{"compound": "PtGe(011) [Pnma]/BeSiN2(100) [Pna2_1] junction", "method": "r2SCAN+rVV10", "shortest distance across [Å]": 1.90, "interface dipole [eV]": 0.0551}
{"compound": "Cu3In3O8", "space_group": "P21/c", "method": "r2SCAN", "electron density of states mass [m_e]": 10, "effective density of conduction states at 300 K [per cm³]": 8e+20, "distance to the next conduction band of its spin [eV]": 0.00, "hole mass [m_e]": 6.5, "hole density of states mass [m_e]": 9.4, "effective density of valence states at 300 K [per cm³]": 7.2e+20}
{"compound": "RuSi on amorphous ZrO2", "method": "r2SCAN", "remark": "a learned potential made the glass; this method failed a lab check: effective work function on HfO₂", "effective work function [eV]": 4.185}
{"compound": "monoclinic Zn2Mg3La2", "space_group": "C2/m", "method": "r2SCAN", "field gradient Vzz (La) [×10²¹ V/m²]": -6.44, "field gradient's asymmetry (La)": 0.64, "quadrupole coupling size (La) [MHz]": 32.1, "highest NQR line (La) [MHz]": 6.58, "field gradient Vzz (Zn) [×10²¹ V/m²]": 4.18, "field gradient's asymmetry (Zn)": 0.21}
{"compound": "orthorhombic RhSc3Si3", "space_group": "Pnma", "system": "neutral Sc vacancy defect, site 4c at 0.1 0.25 0.42, Sc-rich", "method": "r2SCAN", "defect formation energy [eV]": 3.24}
{"compound": "TaN(100) [Fm-3m]/AgInTe2(110) [I-42d] junction, fit 2", "method": "r2SCAN+rVV10", "remark": "this method failed a lab check: work of separation", "work of separation [J/m²]": 1.11}
{"compound": "triclinic C4H11N9O8", "space_group": "P-1", "method": "r2SCAN+rVV10", "electron mass (at 8° from a) [m_e]": 20, "electron mass (at 9° from [011]) [m_e]": 40}
{"compound": "Cu3O2(BO3)", "space_group": "P21/c", "method": "r2SCAN", "gap slope with pressure [meV/GPa]": -33.9, "calculated gap slope with log volume [eV]": 1.73, "calculated least direct gap slope with log volume [eV]": 2.42, "log moment slope with log volume": -0.45, "hydrostatic bulk modulus [GPa]": 50.9}
{"compound": "GaGe5", "space_group": "P-3m1", "method": "HSE12", "density of states within about 0.2 eV of the Fermi level [states/eV per atom]": 0.411}
{"compound": "tetragonal Sn3AsTe2(110) surface", "space_group": "I4/mmm", "system": "9.1 Å film", "method": "LDA", "surface energy [J/m2]": 0.35}
{"compound": "Hf3Zr3MnTe2", "space_group": "P-62m", "method": "r2SCAN", "elastic constant (C11) [GPa]": 194, "elastic constant (C12) [GPa]": 95.6, "elastic constant (C13) [GPa]": 84.2, "elastic constant (C33) [GPa]": 139, "elastic constant (C44) [GPa]": 78.4}
{"compound": "orthorhombic InAu4Sb3", "space_group": "Cmmm", "system": "-1.5% biaxial strain in the (010) plane", "method": "BEEF-vdW", "density of states within about 0.2 eV of the Fermi level [states/eV per atom]": 0.505, "energy relative to the unstrained cell [meV/atom]": 4.425, "mean in-plane stress, positive in tension [GPa]": -2.148}
{"compound": "cubic InZnCa2", "space_group": "Fm-3m", "method": "r2SCAN", "remark": "metallic, and in good metals electrons carry most of the heat", "bulk over shear modulus": 1.72, "longitudinal sound speed [km/s]": 4.05, "transverse sound speed [km/s]": 2.32, "mean sound speed [km/s]": 2.57, "Debye temperature [K]": 257, "minimum lattice thermal conductivity [W/(m K)]": 0.54}
{"compound": "La3BiO6", "space_group": "R-3", "method": "r2SCAN", "electron Frohlich coupling": 6.73, "hole Frohlich coupling": 7.26, "mean longitudinal polar phonon [meV]": 42}
{"compound": "antiperovskite BiMg3N", "system": "Al-for-Mg substitution, in the growth that favours it most", "method": "r2SCAN with HSE06 band edges", "formation energy with Fermi level at valence band top (charge +1) [eV]": 1.18, "formation energy with Fermi level at valence band top (charge 0) [eV]": 2.44}
{"compound": "tetragonal Pd5YGe", "space_group": "P4/mmm", "method": "PBEsol", "remark": "without LO-TO splitting", "top optical phonon [cm-1]": 246}
{"compound": "Tm4BS3", "space_group": "R-3m", "method": "PBEsol", "remark": "4f moments left out; the magnetic order is undecided", "largest atomic moment [μB]": 0.20, "magnetisation [T]": 0.03, "size of the spin polarisation at Fermi level [%]": 10, "lead of parallel spins over the best other order [meV per magnetic atom]": 3}
{"compound": "monoclinic ZnCu2GeSe3Te", "space_group": "Cm", "system": "on the lattice of Cu2CdGeSe3Te", "method": "r2SCAN", "lowest optical phonon at the zone centre (negative if imaginary) [cm⁻¹]": 62.36}
{"compound": "tetragonal Al7NiLa2", "space_group": "I4_1md", "method": "r2SCAN", "states at the Fermi level per eV per atom of its element (La 5d)": 0.31, "states at the Fermi level per eV per atom of its element (La 4f)": 0.060, "states at the Fermi level per eV per atom of its element (Ni 3d)": 0.18, "states at the Fermi level per eV per atom of its element (Al 3p)": 0.12}
{"compound": "monoclinic RhEu2H7", "space_group": "C2/c", "method": "r2SCAN", "field gradient Vzz (Rh) [×10²¹ V/m²]": 2.37, "field gradient's asymmetry (Rh)": 0.54}
{"compound": "monoclinic SnCoF4", "space_group": "P2_1/c", "method": "r2SCAN+U+rVV10", "net moment [μB/atom]": 0.00}
{"compound": "orthorhombic IrV5", "space_group": "Cmmm", "system": "at 2 GPa", "method": "r2SCAN", "volume [Å³/atom]": 13.2}
{"compound": "alpha-GeSe", "space_group": "Pnma", "system": "-0.75% uniaxial strain along [010]", "method": "HSE06", "calculated smallest direct gap [eV]": 1.343, "lab value": "unstrained GeSe (orthorhombic layered, Pnma): smallest direct gap = 1.21 eV (300 K, photoreflectance)"}
{"compound": "ScZr9Al2", "space_group": "P4/mmm", "system": "(201) surface", "method": "r2SCAN", "surface energy [J/m2]": 1.73}